Computed values

Mo1 P1 (P-6m2), (10-10)-plane biaxial strain: +1.5%
functional: DFT-PBEsol
phonon-limited resistivity at 300 K: 11 μΩ cm

C3 Nb2 Ta1 (P-3m1)
functional: DFT-PBEsol
phonon-limited resistivity at 300 K: 19 μΩ cm

C1 O1 Ti2 (R-3m)
functional: DFT-PBEsol
phonon-limited resistivity at 300 K: 13 μΩ cm

AlB2-type TiB2 (P6/mmm), -1.2% uniaxial strain along [1-100]
functional: DFT (r2SCAN)
phonon-limited resistivity at 300 K: 6 μΩ cm
experimental value: unstrained TiB2 (P6/mmm): resistivity = 6.6 μΩ cm (single crystal, 298 K, four-point ac impedance)

TiAgAl2 (P4/mmm)
functional: DFT-PBEsol
phonon-limited resistivity at 300 K: 13 μΩ cm

B6 La1 (Pm-3m), under uniaxial strain of +3% in the [001] direction, other dimensions fixed
functional: DFT-PBEsol
phonon-limited resistivity at 300 K: 8 μΩ cm
experimental value: unstrained B6 La1 (CaB6 type, Pm-3m): resistivity = 15 μΩ cm

B4 Nb1 Sc1 (Pmmm)
functional: DFT (r2SCAN)
phonon-limited resistivity at 300 K: 9 μΩ cm

B1 Si1 W2 (P-6m2)
functional: DFT-PBEsol
phonon-limited resistivity at 300 K: 38 μΩ cm

rock-salt TiN (Fm-3m)
functional: DFT (r2SCAN)
phonon-limited resistivity at 300 K: 17 μΩ cm
experimental value: resistivity = 25 μΩ cm (face-centred cubic, 298 K)

Au2 In1 Sb1 (P-6m2)
functional: DFT-PBEsol
phonon-limited resistivity at 300 K: 14 μΩ cm

rocksalt InTe, (111)-plane biaxial strain: -3%
functional: DFT (r2SCAN)
phonon-limited resistivity at 300 K: 22 μΩ cm

hcp Hf, at 2 gigapascals
functional: DFT (r2SCAN)
phonon-limited resistivity at 300 K: 27 μΩ cm
experimental value: Hf (hcp, P63/mmc) at ambient pressure: resistivity = 30 μΩ cm (293 K)

face-centered cubic Ir, at 5 gigapascals
functional: DFT (r2SCAN)
phonon-limited resistivity at 300 K: 4 μΩ cm
experimental value: Ir (fcc, Fm-3m) at ambient pressure: resistivity = 5.3 μΩ cm (273 K)

B2 ScRu (Pm-3m), +0.5% biaxial strain in the (001) plane
functional: DFT-PBEsol
remark: doubtful: the k-mesh, or the interpolation on it, may be too coarse
phonon-limited resistivity at 300 K: 8 μΩ cm

NiAs-type CuSn (P63/mmc)
functional: DFT-PBEsol
phonon-limited resistivity at 300 K: 5 μΩ cm

Nb2InC MAX phase
functional: DFT-PBEsol
phonon-limited resistivity at 300 K: 20 μΩ cm